r2SCAN predicts that TiSe [P6$_{3}$/mmc, hexagonal] (uniaxially strained by +1% along [0001]) (remark: without LO-TO splitting) has a top optical phonon of 260 cm-1. r2SCAN+rVV10 shifted to the HSE06 gap predicts that KLiReBr$_{6}$ [P-31c, trigonal] has an onset of direct absorption at 1 per μm of 2.96 eV, a calculated onset above band gap of 0.10 eV, an onset of direct absorption at 10 per μm of 3.10 eV, a direct absorption at 589 nm of 0.00 per μm and an efficiency of an ideal solar cell 0.5 μm thick by direct absorption of 3.9 %. Experiment gives PbBr2 (Pnma) an optical gap of 3.93 eV (8 K, two-photon excitation spectroscopy). HSE06 predicts that orthorhombic PbBr$_{2}$ (geometry from r2SCAN plus rVV10 nonlocal correlation) has a calculated least direct gap of 4.18 eV. r2SCAN predicts that Co$_{3}$GaC [Pm-3m, cubic] has a net moment of 0.58 μB/atom. HSE06 gives Sr$_{3}$Cu$_{2}$Zn$_{2}$Sb$_{4}$ [P-3m1, trigonal] a calculated band gap of 0.00 eV. r2SCAN+U gives CrTiWO$_{6}$ [P4$_{2}$nm, tetragonal] an elastic constant (C11) of 317 GPa, an elastic constant (C12) of 212 GPa, an elastic constant (C13) of 174 GPa, an elastic constant (C33) of 433 GPa, an elastic constant (C44) of 128 GPa and an elastic constant (C66) of 230 GPa. r2SCAN gives Ba$_{2}$MnTiS$_{6}$ [R-3m, rhombohedral] a calculated band gap of 0.06 eV. r2SCAN predicts that MgZr$_{3}$ [I4/mmm, tetragonal] (biaxially strained by +0.75% in the (001) plane) has a strain normal to the (001) plane of -0.644 %. r2SCAN gives LaNiGe$_{3}$ [Cmmm, orthorhombic] a colour CIELAB (L*) of 77, a colour CIELAB (a*) of 0.00, a colour CIELAB (b*) of 8 and a colour CIELAB (C*) of 8. r2SCAN+U gives AgFeV$_{2}$O$_{7}$ [P-1, triclinic] an electron mass (at 11° from a) of 2.9 m_e, an electron mass (at 10° from the normal to the ab plane) of 4.0 m_e and an electron mass (at 15° from b) of 17 m_e. r2SCAN+U+rVV10 predicts that NiPtCl$_{6}$ [P-31c, trigonal] has a sizes of spin moments (with spin-orbit coupling, Ni) of 1.67 μB. rev-vdW-DF2 gives BiSiS$_{3}$ [R-3, rhombohedral] a net moment of 0.00 μB/atom. r2SCAN predicts that Sr$_{2}$CuO$_{2}$(CO$_{3}$) [I-42m, tetragonal] has a mean electron mass of 0.94 m_e. r2SCAN gives TiVCo [Amm2, orthorhombic] an electrons per atom (filled shells, Ti 3d) of 2.9, a band centre from the Fermi level (filled shells, Ti 3d) of -1.66 eV, an electrons per atom (filled shells, V 3d) of 4.0, a band centre from the Fermi level (filled shells, V 3d) of -1.78 eV, an electrons per atom (filled shells, Co 3d) of 7.9 and a band centre from the Fermi level (filled shells, Co 3d) of -2.27 eV. r2SCAN+rVV10 gives P-3m1 NiTe2(0001) on P4mm BaTiO3(100) (remark: this method failed a lab check: work of separation) a work of separation of 0.454 J/m². In experiments on NdCu3Fe4O12 (Im-3), the volume is 10.06 Å³/atom (100 K, diffraction). r2SCAN+U gives A-site-ordered perovskite NdCu3Fe4O12 a volume of 10.1 Å³/atom. r2SCAN shifted to the HSE06 gap+SOC gives TlY(CO3)2 [C2/c] a refractive index at 589 nm (at 20° from c) of 1.76, a refractive index at 589 nm (along b) of 1.85 and a refractive index at 589 nm (at 41° from a) of 1.90. r2SCAN+rVV10 gives Fm-3m Co(100) on P42/nmc ZrO2(001) a shortest distance across of 2.03 Å and an interface dipole of -0.16 eV. In the lab, Na2TeO4 (orthorhombic, Pbcn) shows a density of 4.28 g/cm³ (measured density). r2SCAN gives Na$_{2}$TeO$_{4}$ [I-42m, tetragonal] a density of 2.976 g/cm³, a mean distance to the nearest neighbour of 1.963 Å, a lattice constant a of 5.736 Å, a lattice constant c of 8.059 Å and a mean distance from the Na site to its 4 nearest neighbours of 2.316 Å. HSE06 gives a hydrogen interstitial in BaAg$_{2}$GeSe$_{4}$ [I222, orthorhombic] (remark: further charges may be stable) a transition level above valence band (+1/-1) of 0.13 eV and a transition level below conduction band (+1/-1) of 0.80 eV. r2SCAN predicts that V$_{12}$MoGe$_{3}$ [Pmmm, orthorhombic] has a resistivity times mean free path along worst axis of 19.5 ×10⁻¹⁶ Ω m². r2SCAN gives NdEr$_{3}$S$_{6}$ [P2$_{1}$/m, monoclinic] an elastic constant (C11) of 133 GPa, an elastic constant (C12) of 39.4 GPa, an elastic constant (C13) of 58.4 GPa, an elastic constant (C22) of 141 GPa, an elastic constant (C23) of 53.7 GPa and an elastic constant (C33) of 145 GPa. r2SCAN predicts that C migration by the interstitial mechanism in HfO2 (monoclinic, charge -2) (remark: this method missed its lab check) has a migration barrier (within the (1 0 0) plane) of 2.09 eV. r2SCAN predicts that Ag$_{3}$ScO$_{3}$ [P-1, triclinic] has an energy of formation of -1.42 eV/atom.